Formula & Space group & System & Method & Result & experiment \\
\hline
Rb$_2$PuO$_3$ & C2/m, monoclinic & - & DFT (r2SCAN) & calculated direct band gap 0.98 eV; calculated band gap in the presence of spin-orbit coupling 0.77 eV & - \\
Ra$_2$CuO$_2$Cl & R$\bar{3}$m, rhombohedral & - & hybrid DFT (HSE06) & calculated direct band gap 3.75 eV; calculated band gap in the presence of spin-orbit coupling 3.52 eV; calculated E$_g$^dir (with SOC) 3.72 eV & - \\
Cs$_2$YP$_2$S$_7$ & C2, monoclinic & - & hybrid DFT (HSE06) & calculated direct band gap 3.30 eV; calculated band gap in the presence of spin-orbit coupling 3.29 eV & - \\
Sr4NiRuO8 & Cmmm & - & hybrid DFT (HSE06) & calculated direct band gap 1.29 eV & - \\
ordered Cd$_{0.75}$Zn$_{0.25}$Se & P$\bar{4}$3m, cubic & - & hybrid DFT (HSE06) & calculated direct band gap 1.70 eV; calculated band gap in the presence of spin-orbit coupling 1.56 eV & - \\
LiScIn4S8 & R3m & - & hybrid DFT (HSE06) & calculated direct band gap 1.85 eV; calculated band gap in the presence of spin-orbit coupling 1.85 eV & - \\
K$_2$Ge(IO$_3$)$_6$ & R$\bar{3}$, rhombohedral & - & DFT (r2SCAN) & calculated direct band gap 3.76 eV; calculated band gap in the presence of spin-orbit coupling 3.61 eV & - \\
ZnGa$_2$ON$_2$ & P3m1, trigonal & - & hybrid DFT (HSE06) & calculated direct band gap 1.86 eV; calculated band gap in the presence of spin-orbit coupling 1.85 eV; theoretical density 5.96 g/cc; ΔE vs. competing phases 24 meV atom⁻¹ & - \\
dibasic lead sulfate & Cmcm, orthorhombic & - & r²SCAN+rVV10 & calculated direct band gap 3.13 eV; calculated band gap in the presence of spin-orbit coupling 2.93 eV & - \\
magnesium gallate & Pnma, orthorhombic & - & hybrid DFT (HSE06) & calculated direct band gap 4.95 eV; calculated band gap in the presence of spin-orbit coupling 4.86 eV & - \\
Ca$_2$RuH$_6$ & Fm$\bar{3}$m, cubic & - & hybrid DFT (HSE06) & calculated direct band gap 3.91 eV; calculated band gap in the presence of spin-orbit coupling 3.86 eV & - \\
Ca$_2$PtN$_2$ & I4/mmm, tetragonal & - & hybrid DFT (HSE06) & calculated direct band gap 1.32 eV & - \\
KEuHgSb & F$\bar{4}$3m, cubic & - & hybrid DFT (HSE06) & calculated direct band gap 1.37 eV & - \\
AgUF$_6$ & P4$_2$/mcm, tetragonal & - & hybrid DFT (HSE06) & calculated direct band gap 3.75 eV & - \\
InPaO$_4$ & Pbcn, orthorhombic & - & hybrid DFT (HSE06) & calculated direct band gap 4.88 eV & - \\
NaSr2TeO6 & P21/c & - & hybrid DFT (HSE06) & calculated direct band gap 0.82 eV & - \\
AgCuCo$_2$O$_4$ & R$\bar{3}$m, rhombohedral & - & r²SCAN+U & calculated direct band gap 2.30 eV & - \\
beta-iron(II) molybdate & C2/m, monoclinic & - & hybrid DFT (HSE06) & calculated direct band gap 2.28 eV & - \\
CsBiMgSe$_3$ & P2$_1$/m, monoclinic & - & hybrid DFT (HSE06) & calculated direct band gap 2.50 eV; calculated band gap in the presence of spin-orbit coupling 1.64 eV; calculated E$_g$^dir (with SOC) 1.87 eV & - \\
kesterite copper zinc germanium sulfide & - & on the r2SCAN structure & CAM-B3LYP & calculated direct band gap 4.62 eV & band gap 2.11 eV (10 K, optical transmission) \\
actinium bromide & P6$_3$/m, hexagonal & - & hybrid DFT (HSE06) & calculated direct band gap 5.17 eV; calculated band gap in the presence of spin-orbit coupling 4.94 eV; calculated E$_g$^dir (with SOC) 4.94 eV & - \\
SrAl$_2$Ge$_2$O$_8$ & C2/c, monoclinic & - & hybrid DFT (HSE06) & calculated direct band gap 5.78 eV; calculated band gap in the presence of spin-orbit coupling 5.77 eV & - \\
Na3AlS3 & P21/c & - & hybrid DFT (HSE06) & calculated direct band gap 4.07 eV; calculated band gap in the presence of spin-orbit coupling 4.07 eV & - \\
zinc hypophosphite & Pmma, orthorhombic & - & GW (G0W0 from r²SCAN) & calculated direct band gap 7.67 eV; quasi-particle pole strength at the valence band top 0.80; Z(CBM) 0.86; calculated band gap in the presence of spin-orbit coupling 7.38 eV; calculated E$_g$^dir (with SOC) 7.67 eV & - \\